First-principles data

SSb2Se2 (space group Cm) by evGW@r2SCAN => theoretical band gap 0.75 eV [measured: SSb2Se2 (alloy, Pnma): band gap 1.25 eV (nanostructure, optical absorption)]
CaZn2Bi2 (space group P-3m1), (10-11) surface, 3.5 Å film by vdW-DF3-opt1 => theoretical band gap 0.33 eV
C7NH3S (space group P1) by DD-RSH-CAM (remark: doubtful: this method may have relaxed the cell to another structure than the given one) => theoretical band gap 2.57 eV
AgAlTe0.208S1.792 (space group I-42d), random alloy by HSE06 => theoretical band gap 2.55 eV
ordered Cd0.25Hg0.25Zn0.5S (space group R3m) by HSE06 => theoretical band gap 1.66 eV
Co2Ni (space group C2/m) by HSE06 => theoretical band gap 0.00 eV
Cl3LiPb (space group Pnma) by HSE06 => theoretical band gap 4.73 eV
Ru2SnZn (space group Fm-3m) by HSE06 => theoretical band gap 0.00 eV
calcite-type BGaO3 by HSE06 => theoretical band gap 6.24 eV
AsCuHfSi (space group P4/nmm) by rev-vdW-DF2 => theoretical band gap 0.00 eV
Bi2La4Sn (space group I-42d) by r2SCAN+rVV10 => theoretical band gap 0.00 eV
HfVMo (space group Imma) by r²SCAN => theoretical band gap 0.00 eV
SrO (space group P63/mmc) by HSE06 => theoretical band gap 4.54 eV [measured: SrO (Fm-3m): band gap 5.7 eV]
CaMgBiI (space group R-3m) by HSE06 => theoretical band gap 1.89 eV
PtS4W (space group P-3m1) by PBEsol => theoretical band gap 0.00 eV
TaS2, sheet, +2.4% uniaxial strain in its plane, at right angles to a shortest lattice vector, other dimensions held by LDA => theoretical band gap 0.00 eV
AsB2Fe5 (space group I4/mcm) by r²SCAN => theoretical band gap 0.00 eV
Sr(HSeO3)2 (space group P-1) by HSE06 => theoretical band gap 5.79 eV
Co3W (space group I4/mmm), (100) surface plane, 5.3 Å film by r²SCAN (remark: doubtful) => theoretical band gap 0.00 eV
Ca3Co2Ge4 (space group C2/m) by r²SCAN => theoretical band gap 0.00 eV
Sc3Sn (space group Pm-3m), on the lattice of Ti3Sn by PBEsol => theoretical band gap 0.00 eV
zero-dimensional perovskite Br6Cs4Pb (space group R-3c) by MS2 => theoretical band gap 4.14 eV [measured: optical gap 3.94 eV (single crystal, 295 K, optical absorption)]
Al2Ba2S9SnSr (space group P-3m1) by rSCAN => theoretical band gap 0.00 eV
Bi6O36ScY17 (space group P1) by r2SCANh => theoretical band gap 3.75 eV